Calculated properties

[PBEsol] MnFePdNi (Pmmm, no. 47): atomic volume = 12.2 Å³/atom
[r2SCAN+U] Mg2VO3 (Immm): heat of formation = -2.74 eV/atom
[r2SCAN+rVV10 and r2SCAN] rock-salt lead polonide: dimensionless Fröhlich coupling strength for electrons = 0.301, electron polaron binding energy = 3.5 meV, electron polaron effective mass = 0.10 mₑ, Fröhlich polaron coupling constant for holes = 0.322, polaronic binding energy of a hole = 3.7 meV, m_pol (holes) = 0.11 mₑ
[HSE06 + SOC] TaO2 (tantalum dioxide) (I4_1/a, no. 88): Seebeck coefficient α at 600 K without doping = -704 μV/K, Seebeck coefficient α at 900 K without doping = -518 μV/K
[r2SCAN] SrCoGa (C2/m, no. 12): atomic volume = 23.5 Å³/atom
[r2SCAN] Ba2Au2Al (C2/m, no. 12) (remark: metallic, and in good metals electrons carry most of the heat): bulk/shear modulus ratio = 2.98, longitudinal speed of sound = 2.44 km s⁻¹, shear-wave speed c_s = 1.17 km s⁻¹, v_m = 1.32 km s⁻¹, θ_D = 126 K, lower limit of lattice thermal conductivity = 0.27 W/m·K
[r2SCAN] Sc3CoAl5 (Amm2): average Bader charge of Sc = 1.40 e, average Bader charge of Co = -3.71 e, average Bader charge of Al = -0.10 e
[revPBE] ScAu2 (I4/mmm, no. 139): heat of formation = -0.81 eV/atom; vs observed: formation enthalpy = -250.2 kJ/mol, or -0.8644 eV/atom (high-temperature direct synthesis calorimetry)
[r2SCAN] Ba3Gd2IrO9 (P-3m1, no. 164): minimum iridium–oxygen bond distance d_min = 1.93 Å, minimum gadolinium–oxygen bond distance d_min = 2.18 Å, minimum barium–oxygen bond distance d_min = 2.93 Å
[r2SCAN] Ti4AlSb (C2/m, no. 12): atomic volume = 17.3 Å³/atom
[r2SCAN+rVV10] a-HfO2-ZrO2-Al2O3 (37 mol% ZrO2 and 15.6 mol% Al2O3, balance HfO2) (remark: a learned potential made the glass): material density = 6.78 g/cm^3
[r2SCAN] Ru2Te3 (R-3): heat of formation = -0.16 eV/atom
[r2SCAN + SOC] FePd8Al2 (C2/m): spin magnetization = 0.28 T
[r2SCANh] AgPbTeF (P4/nmm, no. 129), under 3 GPa: calculated band gap = 1.55 eV
[r2SCAN+rVV10] KAgHgSe2 (C2/m, no. 12): mean Bader atomic volume of potassium = 21.2 Å^3, mean Bader atomic volume of silver = 21.7 Å^3, mean Bader atomic volume of mercury = 26.5 Å^3, mean Bader atomic volume of selenium = 34.3 Å^3
[r2SCAN with HSE06 band edges] Ba2CaC6O6N6 (R-3), Ca vacancy, in equilibrium with the phases into which the crystal would decompose (remark: further charges may be stable): formation energy at the VBM for charge state -1 = 7.70 eV, formation energy at the VBM for charge state -2 = 9.46 eV